Simulation summary

Calculations on ThTi2O6 in C2/m with r²SCAN yield an elastic shear modulus of 69 GPa and a tensile modulus of 182 GPa. With PET-OMAD-S+D3(BJ) (machine-learned potential), we obtain for a sheet of tin(II) oxide in Pmn2$_{1}$, No. 31 (2 layers) a cleavage energy E$_{cl}$ of 0.6 J m-2. Calculations on NaZr3AsS4 in P3m1 with r2SCAN+rVV10 yield a D$_{calc}$ of 4.41 g cm⁻³, a signed distance to the hull of all other phases (positive above) of 46 meV atom⁻¹, an E$_{coh}$ per atom of 5.49 eV per atom and an electronic density of states at the Fermi level N(E$_{F}$) of 0.42 per eV per atom. With HSE06@PBE, we obtain for a (110) film of MgZnO2 (about 8 Å thick ({100} on the underlying cubic axes)) a theoretical energy gap of 3.0 eV. Calculations on ordered Cs$_{3}$Sb$_{0.5}$As$_{0.5}$ in R$\bar{3}$m, No. 166 with HSE06 yield a theoretical minimum vertical gap between the valence and conduction bands of 1.74 eV. In experiments on RbCoF3 (Pm-3m), the Néel temperature is 98 K. With PBE+U linear response, Monte Carlo, we obtain for perovskite rubidium cobalt trifluoride (transition: Néel) an antiferromagnetic ordering temperature T_N from linear-response exchange parameters of 113 K. With PBEsol, we obtain for BaBiO$_{2}$Cl in Cmcm, No. 63 a static dielectric constant κ of 13. Calculations on a neutral O vacancy in AlVO4 in P-1 (O-rich) with r²SCAN yield a defect formation enthalpy ΔH$_{f}$ of 4.2 eV. Calculations on potassium tribromide in P3$_{1}$21, No. 152 with r2SCAN+rVV10 yield a D$_{calc}$ of 3.16 g cm⁻³ and an E$_{coh}$ per atom of 2.34 eV per atom. With r²SCAN, we obtain for Ce$_{3}$PuO$_{8}$ in Cmmm, No. 65 a net spin moment of 0.3 μ_B/atom. Measurements on unstrained C (diamond, Fd-3m) find a smallest direct gap of 7.12 eV (single crystal, 133 K, reflectance). With GW (G0W0 from PBEsol), we obtain for carbon in Fd$\bar{3}$m, No. 227 (-2% biaxial strain in the (001) plane) a theoretical minimum direct band gap of 7.213 eV. Calculations on SrBeSi in P6$_{3}$/mmc, No. 194 with r²SCAN yield a volume of 22 A^3/atom. With r²SCAN, we obtain for VFeP in Pnma, No. 62 a net spin moment of 0.0 μ_B/atom. Calculations on a sheet of beta-indium(II) selenide (2 layers) with PBE+D3(BJ) yield a cleavage energy E$_{cl}$ of 0.3 J m-2. With PBE, we obtain for SrAg in P4/mmm, No. 123 an average DOS within approximately ±0.4 eV of the Fermi level of 0.704 states/eV per atom. In the lab, unstrained ZnS (F-43m) shows a highest zone-centre phonon of 276.9 cm⁻¹ (inelastic neutron scattering at room temperature). With Stillinger-Weber (force field), we obtain for wurtzite ZnS in P63mc (+0.5% uniaxial strain along [0001]) (remark: without LO-TO splitting) a highest-frequency Γ mode without LO–TO splitting of 473 cm^-1. In the lab, FeOCl (Pmmn) shows a band gap of 1.9 eV. Calculations on iron(III) oxychloride in Pmmn, No. 59 with HSE06 yield a bandgap calculated with the HSE06 hybrid functional of 2.95 eV. Calculations on FeCoSi in P-3m1 (double counting: fixed, kelvin: 600) with PBEsol+DMFT at 600 K with a fixed double counting, paramagnetic yield a paramagnetic DMFT band gap of 0.0 eV, a largest long-lived local moment along one axis in paramagnetic DMFT of 2.4 Bohr magnetons and a largest instantaneous local magnetic moment along one axis from DMFT of 2.62 Bohr magnetons. With r²SCAN, we obtain for ThNiGe in P6$_{3}$/mmc, No. 194 a net spin moment of 0.0 μ_B/atom. With r²SCAN, we obtain for Lu$_{2}$InH$_{2}$ in I4/mmm, No. 139 a D$_{calc}$ of 9.67 g cm⁻³, a signed distance to the hull of all other phases (positive above) of -40 meV atom⁻¹, an E$_{coh}$ per atom of 3.83 eV per atom and an electronic density of states at the Fermi level N(E$_{F}$) of 0.22 per eV per atom. With mBJ, we obtain for LiZnP in F-43m (-2% biaxial strain in the (001) plane) a hole effective mass (harmonic mean over directions) of 0.309 mₑ. With PBEsol, we obtain for CaZn$_{5}$ in P6/mmm, No. 191 a compression modulus of 73 GPa. Calculations on LaB5C in P4mm with r²SCAN yield a net spin moment of 0.0 μ_B/atom. Calculations on B$_{4}$PN$_{3}$ in P$\bar{4}$3m, No. 215 with PBEsol yield an average ε$_{∞}$ of 6.170, a mean phonon thermal conductivity κ$_{ph}$ at a temperature of 300 K of 139.4 W/(m K), a Tr(κ$_{L}$)/3 at 300 K with zero isotopic mass variance of 156.4 W/(m K), a polarization-averaged long-wavelength refractive index of 2.484 and a refractive index difference n$_{e}$ − n$_{o}$ of 0.000. Calculations on HfO2: the (−111) surface of monoclinic HfO2 with 1 N, 1 O and 2 H added, structure 475d56 with PBEsol yield a relative energy (starting structure = 0) of 0.14 eV. Calculations on Li$_{3}$Cu in Pm$\bar{3}$m, No. 221 with PET-OMAD-S (machine-learned potential) yield a polycrystalline transverse sound velocity of 2.248 km/s and an elastic-constant Debye temperature T$_{D}$ of 304.2 K. With a learned potential, quasi-harmonic to first order, on a structure that the potential relaxed and DFT didn't, we obtain for KCaAsO3 in P213 an orientationally averaged coefficient of linear thermal expansion α at 300 K from a machine-learned interatomic potential of 21.7 ppm/K, a Grüneisen parameter γ at 300 K (MLIP) of 1.40, an α$_{V}$ K$_{T}$ (300 K, ML potential) of 2.66 MPa/K, an axial thermal expansivity along a at T = 300 K using a machine-learned force field of 21.7 ppm/K, a linear thermal expansion coefficient along the b axis at 300 K from a machine-learned potential of 21.7 ppm/K and an α$_{c}$ (300 K, MLIP) of 21.7 ppm/K. In the lab, NaNCO (R3m) shows a volume of 13.93 Å³/atom (diffraction). Calculations on NaNCO in R3m, No. 160 with PBE yield a volume of 15 A^3/atom. In the lab, PbCO3 (Pnma) shows a volume of 13.50 Å³/atom (diffraction). Calculations on lead(II) carbonate in P2$_{1}$3, No. 198 with r²SCAN yield a volume of 14 A^3/atom. With PBEsol+DMFT at 600 K, paramagnetic, we obtain for Sr2CrTaO6 in Fm-3m (double counting: following, kelvin: 600) a PM-phase electronic gap within DMFT of 2.6 eV, a largest long-lived local moment along one axis in paramagnetic DMFT of 2.9 Bohr magnetons and a largest instantaneous local magnetic moment along one axis from DMFT of 3.04 Bohr magnetons. When MgTiO3 (R-3) is measured, the highest zone-centre phonon is 714 cm⁻¹ (powder, 293 K, Raman spectroscopy). Calculations on geikielite (MgTiO3) in R-3 with PBEsol (remark: without LO-TO splitting) yield a highest-frequency Γ mode without LO–TO splitting of 702 cm^-1. Calculations on ScNbNi$_{2}$P$_{2}$ in P2$_{1}$/m, No. 11 with r²SCAN yield a volume of 13 A^3/atom.